Computed values

According to r2SCAN meta-GGA, Pd6RhTa2 (space group C2/m) has a D(EF) of 0.50 per eV per atom. According to HSE06 hybrid DFT, a configurationally random alloy of In0.9Sc0.1TaO4 (space group P2/c) has a calculated fundamental gap including spin–orbit effects of 5.33 eV, a calculated lowest direct bandgap of 5.64 eV and a calculated bowing parameter b of the energy gap of 0.66 eV. According to r2SCAN meta-GGA, BiInNi (space group F-43m) has a V/N of 21.6 Å3/atom. At the r2SCAN meta-GGA level, CaGdNi2P2 (space group P63/mmc) shows a Gd 5d electron count per atom (filled states) of 2.1, a Gd 4f electron count per atom (filled states) of 7.1, an occupied Gd 4f band centre relative to EF of -5.04 eV, a Ni 3d electron count per atom (filled states) of 8.9, an occupied Ni 3d band centre relative to EF of -1.88 eV and a P 3p electron count per atom (filled states) of 4.2. At the r2SCAN+rVV10 level, C12H6O4S4 (space group P21/c) shows an average atomic basin volume of carbon from Bader analysis of 11.3 Å3, an average atomic basin volume of hydrogen from Bader analysis of 5.9 Å3, an average atomic basin volume of oxygen from Bader analysis of 18.7 Å3 and an average atomic basin volume of sulfur from Bader analysis of 15.5 Å3. At the r2SCAN with HSE06 band edges level, the Eu_{Sr} defect in N2Sr2Zn (space group I4/mmm) (optimal growth conditions for forming the defect) (remark: further charges may be stable) shows an E_f(q = +3, EF = E_VBM) of -0.11 eV, an E_f(q = +2, EF = E_VBM) of -0.65 eV, an E_f(q = +1, EF = E_VBM) of -0.92 eV, an E_f(q = 0, EF = E_VBM) of 0.12 eV and an E_f(q = -1, EF = E_VBM) of 2.11 eV. According to r2SCAN+rVV10, CuTe3TiTl (space group P21/m) has a principal EFG component Vzz at the Tl site of 9.77 ×10²¹ V/m², a Tl-site field-gradient asymmetry parameter of 0.06, a principal EFG component Vzz at the Cu site of 1.38 ×10²¹ V/m², a Cu-site field-gradient asymmetry parameter of 0.11, an absolute value of eQV_zz/h at the copper nucleus of 7.36 MHz and a highest pure quadrupole resonance frequency of copper of 3.69 MHz. In experiments on FNbO2 (alloy, Pm-3m), the band gap is 3.2 eV. According to DD-RSH-CAM with spin-orbit coupling, FNbO2 (space group Imma) has a calculated bandgap energy of 4.64 eV. At the r2SCAN+rVV10 level, amorphous Ge34Sb13S30Te23 (remark: a learned potential made the glass) shows a phonon heat capacity Cv(500 K) in the harmonic approximation of 0.307 J g⁻¹ K⁻¹ and a phonon heat capacity Cv(600 K) in the harmonic approximation of 0.309 J g⁻¹ K⁻¹. At the r2SCAN meta-GGA level, La2O6Te (space group P2/c) shows a D_calc of 6.31 g/cm3 and an E_coh of 5.70 eV per atom. According to MACE-MPA-0 (machine-learned potential), TiTaFeNi (space group F-43m) has a Voigt–Reuss–Hill shear modulus of 40.60 GPa, a Young's modulus E in the Hill approximation of 113.0 GPa, an elastic stiffness constant C11 of 212.4 GPa, an elastic stiffness constant C12 of 155.1 GPa, an elastic stiffness constant C44 of 51.26 GPa and a Poisson's ratio νH in the Hill approximation of 0.392. At the r2SCAN meta-GGA level, LaMoN3 (space group Pm) shows a hole effective mass along [101] of 0.66 m_e, a b-axis hole mass mh,b of 0.70 m_e and a hole effective mass mh* at 2° to the [10−1] axis of 33 m_e.